Compound, Space group, System, experiment, Theory, Volume [Å³ per atom]
C16H22ORu, P-1, -, -, r2SCAN+rVV10, 8.0
YScSn2, Pm, -, -, HSE06 hybrid DFT, 25.6
ScCuIn, P-6m2, -, -, r2SCAN meta-GGA, 19.0
CaMn3(P2O7)2, P21/c, -, -, r2SCAN+U, 11.9
BaYB2O6, R-3, -, -, HISS, 14.3
Sr2ZnCd3Sn2Si2, C2, -, -, HISS, 24.4
Au3Mg, I4/mmm, +1% uniaxial deformation along [001], unstrained Au3Mg (Cmcm): volume = 16.92 Å³/atom (diffraction), r2SCAN meta-GGA, 17.3
PdTeSe, P3m1, -, -, r2SCAN meta-GGA, 22.5
CsKSF6, P312, -, -, DFT (PBEsol), 21.3
lithium metagermanate (Li2GeO3), Cmc21, -, volume = 10.66 Å³/atom (diffraction), r2SCAN meta-GGA, 10.6
Ag4TiTe4, I-42m, "(110) biaxial strain, ε = -3%", -, HSE06 hybrid DFT, 28.9
K2Na3SiP3, Pnma, -, volume = 25.05 Å³/atom (diffraction), HSE06+D3, 23.5
Td-NbIrTe4, Pmn21, -, -, r2SCAN+rVV10, 26.6
Ba2IrZnSe6, Fm-3m, -, -, WC, 25.0
CaCu2Be2Si, Cmmm, -, -, DFT (PBEsol), 13.2
YNbOTe2, R-3m, -, -, HSE06+D3, 20.7